According to GGA-PBEsol, Fe5PtCoNi3 (#99) (biaxial ε_∥ = +1.6%, (001) plane) has a net spin moment of 1.72 μB per atom.

At the r²SCAN level, TiFe2P2 (P-3m1) shows a net spin moment of 0.00 μB per atom.

According to r²SCAN, Tl6Ba6Hf4IrTa7O36 (P-3m1) has a net spin moment of 0.00 μB per atom.

According to r²SCAN, Sc6Mg5Zn (#65) has a net spin moment of 0.10 μB per atom.

According to r²SCAN, Gd7ScSi6O24 (#146) (remark: the magnetic order is undecided) has a net spin moment of 0.18 μB per atom.

According to r²SCAN, cadmium metavanadate (#12) has a net spin moment of 0.00 μB per atom.

At the r²SCAN level, MnPt5Sb (#123) (with the lattice vectors of MnCu5Sb) shows a net spin moment of 0.63 μB per atom.

At the DFT-LDA level, C38-type manganese aluminum germanide (at a pressure of 5 GPa) shows a net spin moment of 0.66 μB per atom. Experiment gives MnAlGe (P4/nmm) a net moment of 0.567 μB/atom (extrapolated to 0 K, by magnetisation measurements, on a single crystal).